First-principles data

Crystal & Symmetry & Case & Method & Remark & Highest-frequency Γ mode without LO–TO splitting [1/cm] & experiment \\
\hline
tetragonal AlCoGe & P4/nmm, tetragonal & (110) plane strained biaxially by +2% & HSE06 & without LO-TO splitting & 341 & - \\
monoclinic ordered La2Si1.5Ge0.5O7 & Pm, monoclinic & at the lattice parameters of Y4Si3GeO14 & r2SCAN & without LO-TO splitting & 1080 & - \\
Mg3B7O13F boracite & - & - & r2SCAN & without LO-TO splitting & 1408 & - \\
cubic Cu7Si & Fm-3m, cubic & -0.5% strain applied along the [110] axis & GFN1-xTB (tight binding) & without LO-TO splitting & 168 & - \\
hexagonal Mg3LaAs3 & P63/mmc, hexagonal & - & r2SCAN+rVV10 & has imaginary modes; without LO-TO splitting & 358 & - \\
orthorhombic gadolinium scandate & Pnma, orthorhombic & +1% strain applied along the [100] axis & SevenNet-l3i5 (machine-learned potential) & without LO-TO splitting & 628 & unstrained GdScO3 (Pnma): highest zone-centre phonon 669 cm⁻¹ (single crystal, polarized Raman scattering at room temperature) \\
cubanite (Fe2CuS3) & Pnma, orthorhombic & - & r2SCAN & without LO-TO splitting & 398 & - \\
tetragonal PdPt3 & I4/mmm, tetragonal & (001) plane strained biaxially by +3% & r2SCAN & without LO-TO splitting & 197 & - \\
monoclinic RhCo2Y2Si & C2/m, monoclinic & - & HSE06 & without LO-TO splitting & 333 & - \\
tetragonal In2Zn2NiPdTi2 & P-4m2, tetragonal & - & PBEsol & without LO-TO splitting & 254 & - \\
monoclinic C10H6O6 & C2/c, monoclinic & 1 GPa & r2SCAN+D3(BJ) & without LO-TO splitting & 3312 & - \\
tetragonal YTeF & P4/nmm, tetragonal & - & r2SCAN+rVV10 & without LO-TO splitting & 284 & - \\
orthorhombic IrCr & Pmma, orthorhombic & - & HSE06 & without LO-TO splitting & 282 & - \\
cubic V15Ti & Pm-3m, cubic & - & PET-OMat-S (machine-learned potential) & without LO-TO splitting & 252 & - \\
Ti4Ta4SiGe3 & Amm2 & +2.4% biaxial strain in the (100) plane & PBEsol & without LO-TO splitting & 341 & - \\
trigonal CuPd2Sc3 & P-3m1, trigonal & - & PBEsol & without LO-TO splitting & 243 & - \\